Computed values

Ca2FeN2 (C2/m) / r2SCAN (remark: not the ground state) / volume per atom: 15.2 A^3/atom
AgClO4·H2O (Pbca) / r²SCAN+rVV10 / volume per atom: 11.1 A^3/atom [observed: volume 11.98 Å³/atom (diffraction)]